Calculated properties

r2SCAN predicts that Y3Rh2Ga (#123) has a reflectivity (450 nm) of 45 %, a reflectivity (550 nm) of 45 %, a reflectivity (633 nm) of 52 % and a reflectivity (650 nm) of 54 %.

r2SCAN predicts that Cu4O(AsO4)2 (#2) has a heat of formation of -1.02 eV per atom.

PBEsol predicts that In2Al3As4Sb (#8) (remark: without LO-TO splitting) has a maximum zone-center phonon frequency (no LO-TO splitting) of 345 cm^-1.

r2SCAN gives AgCuHgSiSe4 (#82) a heat of formation of -0.33 eV per atom.

PBEsol gives RuPtNi4Si6 (#25) a heat of formation of -0.57 eV per atom.

MACE-MPA-0 (machine-learned potential) predicts that YSc2InN4 (P4/mmm) (+2% biaxial strain in the (001) plane, other dimensions held) has a strain energy per atom of 12.83 meV per atom and an average in-plane stress (σxx + σyy)/2 (tensile > 0) of 7.591 GPa.

PBEsol gives NbB3 (#15) a λe-ph of 0.40, a percentage of the electron-phonon coupling constant λ from the three lowest branches of 17 %, a superconducting critical temperature Tc of 0.73 K, a superconducting critical temperature Tc (anisotropic calculation) of 0.79 K, a Tc^McMillan of 0.87 K and a Tc^AD of 0.88 K.

r2SCAN+rVV10 with HSE06 band edges gives Ba2Bi2O5(100)/calcium chromate (100) a valence band offset ΔEv (positive if lower in CaCrO4) of 2.51 eV and a conduction band offset ΔEc (positive if lower in CaCrO4) of 1.67 eV.

r2SCAN gives Fe2PdNi5 (#47) an electronic density of states near the Fermi level (within about 0.2 eV) of 0.626 states/eV per atom, an electron spin polarization in an energy window around EF of -52.17 % and a maximum atom-resolved spin moment of 3.201 μ_B.

r2SCAN with HSE06's shift gives amorphous germanium-arsenic-tellurium-selenium (48 at.% Ge, 11 at.% As, 27 at.% Te and 14 at.% Se) (remark: a learned potential made the glass) a real part of the refractive index at 1550 nm of 4.597.

In experiments on BeO (P63mc), the shear modulus is 165 GPa (polycrystal, 293 K), the Young's modulus is 310 GPa (ceramic), the Poisson's ratio is 0.201 (isotropic average of measured elastic constants), the C11 is 470 GPa (bromellite, 298 K), the C12 is 126.5 GPa (wurtzite, single crystal, 298 K, adiabatic) and the C13 is 88.5 GPa (at room temperature, on a single crystal). BLYP predicts that wurtzite BeO (P63mc) has a G (polycrystalline average) of 157 GPa, an effective isotropic Young modulus Y of 375 GPa, a Poisson's ratio (polycrystalline average) of 0.193, a C11 of 427 GPa, a C12 of 108 GPa and a C13 of 76.5 GPa.

r2SCAN+rVV10 gives Sr3NAt3 (#12) a n(N 2p) per atom summed over filled states of 4.9, a N 2p-band center vs. VBM (occupied states) of -0.17 eV, a n(At 6p) per atom summed over filled states of 5.7 and an At 6p-band center vs. VBM (occupied states) of -2.79 eV.

r2SCAN+U+rVV10 predicts that KTl3V2Cl9 (#12) has an average electron effective mass of 21.00 m_0.

r2SCAN predicts that V3WMo3 (P21/m) has a C44 of 67.5 GPa, a C55 of 77.2 GPa, a C66 of 128 GPa, a C15 of -13.4 GPa, a C25 of -15.0 GPa and a C35 of 26.7 GPa.

r2SCAN predicts that Li2HfTiRh2Sn2 (#115) has a calculated bandgap of 1.27 eV.

HSE06 gives CsGa4O(OH)3F8 (#1) a calculated bandgap of 5.51 eV.

PBEsol predicts that neutral N in an interstitial position (N_{i}) in tI32-BaGe3 (periodic cell with 32 atoms) has a largest displacement magnitude among host-lattice atoms of 0.682 Å.

r2SCAN predicts that NbMo (#65) has a real part of the dielectric constant at a wavelength of 633 nm of -5.5 and an imaginary permittivity ε″ at 633 nm of 29.

r2SCAN+rVV10 gives pyrite-type PtBi2 (Pa-3) an EFG tensor eigenvalue Vzz for Bi of 8.73 ×10²¹ V/m², a bismuth electric field gradient (EFG) asymmetry parameter of 0.00, a magnitude of CQ(Bi) of 89.1 MHz and a frequency of the uppermost Bi NQR line of 14.8 MHz.

r2SCAN gives Al2CN2O2 (#194) a V/N of 9.8 A^3/atom.

r2SCAN gives the (100) surface of YNiSb (F-43m) (ending in half a plane of Ni over YSb) a calculated forbidden gap width at the crystal surface of 0.00 eV.

r2SCAN gives Y3GaSe2 (Immm) (+2% biaxial strain in the (001) plane) an electronic density of states near the Fermi level (within about 0.2 eV) of 0.225 states/eV per atom, a strain energy per atom of 8.204 meV per atom and an average in-plane stress (σxx + σyy)/2 (tensile > 0) of 2.555 GPa.

Measurements on Y2Mo3O12 (phase not stated) find an optical gap of 4.1 eV (undoped, sol-gel sample, absorbs water, optical absorption). HSE06 gives orthorhombic Y2Mo3O12 (#60) a calculated bandgap of 5.48 eV.

SevenNet-l3i5 (machine-learned potential) predicts that Sr4MgCdP2As2 (#6) has an incompressibility of 38 GPa.